Computed values

At the DFT-LDA level, SiP2O6F2 (P-3) (remark: doubtful) shows a hole conductivity effective mass (directional harmonic mean) of 2.551 m_e.
At the r²SCAN with HSE06 band edges level, a substitutional sulfur impurity at the fluorine site in Au2ZnF8 (P21/c) (site multiplicity 4, Wyckoff letter e, coordinates 0.44 0.7 0.28) shows an E_CBM - E(2+/+) of 3.73 eV, an E(+/0) - E_VBM of 1.68 eV, an E_CBM - E(+/0) of 2.24 eV, an E(0/-) - E_VBM of 3.27 eV and an E_CBM - E(0/-) of 0.65 eV.
At the r²SCAN shifted to the HSE06 gap level, HoLiO2 (P21/c) shows a long-wavelength refractive index of 1.82, an optical dielectric constant of 3.31, a real part of the complex refractive index at 589 nm of 1.85, a long-wavelength refractive-index anisotropy of 0.023, a Δn at 589 nm of 0.026 and an Abbe number of 46.
According to a hybrid's calculation of manganese's light (HSE06 ΔSCF on r²SCAN+U's structure, scaled to measurement), CaLaMgTaO6 (Pc) has a luminescence energy of divalent manganese of 1.553 eV.